Cs2CaCl2I2 (I4/mmm), -1.5% uniaxial strain along [100] by r2SCAN+D3(BJ)-ATM+SOC → volume 40.0 Å³ per atom
Br6CdK4 (R-3c, #167) by r2SCAN+rVV10 shifted to the HSE06 gap → refractive index at long wavelengths 1.73, electronic permittivity 3.00, refractive index at 589 nm 1.77, birefringence at long wavelengths 0.000, birefringence at 589 nm 0.001, Abbe number 31
Ca2MnO6W (R3, #146) by r2SCAN+U → mean on site force constant (Ca) 124 N/m, mean on site force constant (Mn) 147 N/m, mean on site force constant (W) 623 N/m, mean on site force constant (O) 201 N/m
Ba2LaO7Ti2 (I4/mmm, #139) by DFT-HSE06 → calculated band gap 0.00 eV
BaLa5Ga3 (Amm2) by DFT-r2SCAN → net moment 0.22 μB per atom
Cu4MgY (F-43m, #216) by DFT-r2SCAN → permittivity at 633 nm (ε1) -12, permittivity at 633 nm (ε2) 14
film of TiC(100) [Fm-3m] on AlNbO4(001) [C2/m] by r2SCAN+rVV10 (remark: this method failed a lab check: work of separation) → work of separation 1.13 J/m²
Al2CoGa (Cmcm, #63) by DFT-r2SCAN → net moment 0.00 μB per atom
MgO4Sr3 (Pnnm, #58) by r2SCAN+U → density 4.68 g/cm³
ClLuSe (Pmmn, #59) by DFT-HSE06 → calculated least direct gap 3.14 eV, calculated band gap with spin-orbit coupling 3.00 eV
antiferrodistortive strontium titanate, uniaxial strain ε = -1% along [100] by DFT-r2SCAN (remark: without LO-TO splitting) → top optical phonon 839 cm⁻¹ [measured: unstrained SrTiO3 (cubic perovskite, Pm-3m): highest zone-centre phonon = 544 cm⁻¹ (single crystal, 300 K, infrared ellipsometry)]
La3Mn2Sn7 (Cmmm) by DFT-r2SCAN → nearest neighbours (Mn–Sn) 2.63 Å, nearest neighbours (La–Sn) 3.35 Å
Cl3CrRb (C2/c, #15), calculated at 300 K by r2SCAN+U+rVV10 → lattice thermal conductivity 0.58 W/(m K), isotopically pure lattice thermal conductivity 0.58 W/(m K), lattice thermal conductivity in 100 nm grains 0.54 W/(m K), lattice thermal diffusivity 0.38 mm²/s, isochoric heat capacity 1.51 MJ/(m³ K), heat capacity weighted anharmonic linewidth percent of frequency 7.7
Al2B2BiInSb4 (Imm2, #44) by DFT-PBEsol → density of states within about 0.2 eV of the Fermi level 0.129 states/eV per atom
Br6CaCsY (P-31c, #163) by r2SCAN+rVV10 → electron mass (in the ab plane) 6.7 m_e, electron mass (along c) 14 m_e
cobalt metavanadate (Amm2, #38) by r2SCAN+U → energy of formation -2.04 eV per atom
MnO12P4 (Pbcn, #60) by r2SCAN+U → electron mass (along a) 7.8 m_e, electron mass (along c) 16 m_e, electron mass (along b) 29 m_e
Ag2MgY2 (P4/mbm, #127) by DFT-r2SCAN → absorption of a small sphere in water (400 to 700 nm) 28 μm²/μm³, absorption of a small sphere in water (700 to 1350 nm) 6.0 μm²/μm³
Ac2O6TiZn (P4mm, #99) by DFT-r2SCAN → energy above hull 21 meV/atom, cohesive energy 6.25 eV/atom, density 8.62 g/cm³, formation energy with spin-orbit coupling -3.224 eV/atom
Al2CdTe4 (P-42m, #111) by DFT-PBEsol → lowest optical phonon at the zone centre (negative if imaginary) 48.50 cm⁻¹, mean electronic relative permittivity 8.475, mean lattice thermal conductivity at 300 K 3.983 W/(m K), lattice thermal conductivity across the c axis at 300 K 4.803 W/(m K), lattice thermal conductivity along the c axis at 300 K 2.343 W/(m K), mean lattice thermal conductivity at 300 K with a single isotope of each element 4.072 W/(m K)
rock salt sodium bromide by revPBE+D3 → static permittivity 5.8 [measured: static permittivity = 5.99 (NaCl structure)]
MnN5Ti4 (I4/mmm, #139) by DFT-r2SCAN → log moment slope with log volume 0.71, hydrostatic bulk modulus 268 GPa
CaNi2In5 (Immm) by DFT-r2SCAN → volume 21.5 Å³ per atom
P3Ru (P-1, #2), vacant Ru site, 2i position, fractional coordinates 0.27, 0.07, 0.63 by r2SCAN with HSE06 band edges (remark: further charges may be stable) → transition level above valence band (-1/-2) 1.53 eV, transition level below conduction band (-1/-2) 0.40 eV
S4Te3Y4 (C2/m, #12) by M06-HF → calculated smallest direct gap 7.074 eV
B3 aluminum phosphide by BEEF-vdW → bulk modulus 84 GPa [measured: bulk modulus = 95 GPa]
GeSiSn2 (I212121, #24) by DFT-PBEsol → shear modulus (Hill average) 33.18 GPa, Young's modulus (Hill average) 83.20 GPa, Poisson's ratio (Hill average) 0.254, Vickers hardness (empirical estimate) 5.011 GPa
SrZn2P2 (P-3m1) by HSE06+SOC → undoped conductivity over relaxation time (a, 900 K) 0.0018 ×10¹⁸ per Ω m s, undoped conductivity over relaxation time (c, 900 K) 0.00058 ×10¹⁸ per Ω m s
AuBa2ClO2 (R-3m, #166), biaxially strained by +1% in the (11-20) plane by DFT-r2SCAN → volume 26.3 Å³ per atom
As4Be2GeSi (I-4, #82) by DFT-r2SCAN → elastic constant (C11) 141 GPa, elastic constant (C12) 50.3 GPa, elastic constant (C13) 49.6 GPa, elastic constant (C33) 143 GPa, elastic constant (C44) 74.0 GPa, elastic constant (C66) 74.2 GPa
SrCaZnIn (F-43m) by DFT-r2SCAN → unscreened plasma energy of free electrons 4.98 eV, lowest plasmon 10.58 eV, plasmonic quality −ε1/ε2 at 633 nm 0.35, sunlight absorbed by an opaque piece 36 %, daylight through a 10 nm film 31 %, mean interband ε2 from 800 to 2500 nm 19
NbZn4Zr5 (P4/mmm, #123) by DFT-r2SCAN → elastic constant (C11) 138 GPa, elastic constant (C12) 113 GPa, elastic constant (C13) 94.8 GPa, elastic constant (C33) 136 GPa, elastic constant (C44) 66.5 GPa, elastic constant (C66) 67.4 GPa